{"compound": "HfZr3Ta2Nb2Ge4", "space_group": "#5", "method": "PBEsol", "computed band gap [eV]": 0.00}
{"compound": "ScNbO4 (scandium niobium oxide)", "space_group": "#88", "system": "with the lattice vectors of LuNbO4", "method": "LDA", "computed band gap [eV]": 3.33, "lab value": "unstrained ScNbO4 (monoclinic wolframite-type, P2/c): band gap = 4.8 eV (powder, UV-vis diffuse reflectance)"}
{"compound": "InAl5N4As2", "space_group": "R3", "method": "PBE0", "computed band gap [eV]": 2.09}
{"compound": "PbGa2NpBr8", "space_group": "P2/m", "method": "HSE06", "computed band gap [eV]": 1.38}
{"compound": "La11TcTe12S6", "space_group": "#8", "method": "r²SCANh", "computed band gap [eV]": 1.32}
{"compound": "BaF3 (barium fluoride)", "space_group": "#11", "method": "r2SCAN", "computed band gap [eV]": 1.63}
{"compound": "Ba2MgAg2", "space_group": "P4/mbm", "method": "r2SCAN", "computed band gap [eV]": 0.00}
{"compound": "Al5As3Se3", "space_group": "Cm", "method": "HSE06", "computed band gap [eV]": 1.81}